| crystal | symmetry | case | functional | remark | highest-frequency Γ mode without LO–TO splitting [cm^-1] | experiment |
|---|---|---|---|---|---|---|
| AlB2-type HfB₂ | - | under 5 GPa | r2SCAN meta-GGA | without LO-TO splitting | 835 | - |
| Bi3ScO3F6 | R-3 | - | r2SCAN meta-GGA | without LO-TO splitting | 581 | - |
| rock-salt SrO | - | under 9 GPa | PET-OMAD-S (machine-learned potential) | without LO-TO splitting | 241 | SrO (Fm-3m) at ambient pressure: highest zone-centre phonon = 224 cm⁻¹ |
| HfGeO4 | I41/a | - | r2SCAN meta-GGA | without LO-TO splitting | 800 | - |
| rock-salt NaF | - | uniaxial [110] strain of -2% | DFT (PBEsol) | without LO-TO splitting | 262 | unstrained NaF (Fm-3m): highest zone-centre phonon = 250.5 cm⁻¹ |
| L1₁-ordered PtCu | - | +1% (0001) biaxial strain | r2SCAN meta-GGA | without LO-TO splitting | 242 | - |
| NaCl-type ScP | - | - | r2SCAN+SOC | without LO-TO splitting | 301 | - |
| ScOF | No. 59 | - | r2SCAN+rVV10 | without LO-TO splitting | 626 | - |
| GaScAl2N4 | R-3m | - | PET-OMAD-S (machine-learned potential) | without LO-TO splitting | 749 | - |
| chalcopyrite LiGaTe2 | I-42d | - | PET-OMAD-S (machine-learned potential) | without LO-TO splitting | 325 | highest zone-centre phonon = 340 cm⁻¹ (Raman and infrared spectra) |
| hexagonal diamond Si | - | - | RPBE | without LO-TO splitting | 494 | highest zone-centre phonon = 516 cm⁻¹ (4-layer polytype, powder, Raman at room temperature) |
| Hf₂TiZrN₄ | No. 119 | - | DFT (PBEsol) | without LO-TO splitting | 561 | - |
| vacancy-ordered double perovskite Cs₂PtI₆ | - | - | DFT (PBEsol) | without LO-TO splitting | 181 | highest zone-centre phonon = 180 cm⁻¹ (powder, far-infrared ATR-FTIR) |
| AlAsO₄ | No. 109 | - | r2SCAN meta-GGA | without LO-TO splitting | 869 | - |
| LiBiF6 | R-3 | - | r2SCAN meta-GGA | without LO-TO splitting | 559 | - |
| AuAg2Sb | P-3m1 | - | DFT (PBEsol) | without LO-TO splitting | 162 | - |